DFT results

PET-MAD-S 1.6+D3(BJ) (machine-learned potential) gives C52H46O4 (P-1) (remark: doubtful: the cell isn't fully relaxed) a mean atomic volume of 9 Å3/atom. Experiment gives it a volume of 9.51 Å³/atom (100 K, diffraction). r²SCAN+U+rVV10 gives NaWCl6 (C2/c) a mean atomic volume of 25 Å3/atom. r²SCAN gives Mg2Al2MnS6 (C2/m) a mean atomic volume of 18 Å3/atom. HSE12s gives Na2AuCoO4 (Cm) (+0.75% biaxial strain in the (100) plane) a mean atomic volume of 14 Å3/atom. r²SCAN+U+rVV10 predicts that V2BrCl3 (C2/m) has a mean atomic volume of 23 Å3/atom. PBEsol+D3 predicts that Ca2AuSb (Fm-3m) has a mean atomic volume of 25 Å3/atom. r²SCAN predicts that CrNiAg2 (I4/mmm) has a mean atomic volume of 15 Å3/atom. HSE06 predicts that Ag3PSe4 (P-43m) has a mean atomic volume of 26 Å3/atom. HSE06 gives La2NiIr (Cm) a mean atomic volume of 28 Å3/atom. r²SCAN predicts that Ni13As2 (P-1) has a mean atomic volume of 11 Å3/atom. r²SCAN gives Sc2PdPtSb2 (Pm) a mean atomic volume of 21 Å3/atom. r²SCAN+D3(BJ) predicts that Al2HfO5 (Cmcm) has a mean atomic volume of 11 Å3/atom.